Table 5. First ionization energy of some elements
Element	IE (eV)
indium	5.79
tin	7.34
antimony	8.61
tellurium	9.01
iodine	10.45
xenon	12.13
cesium	3.89
barium	5.21
lanthanum	5.58
cerium	5.54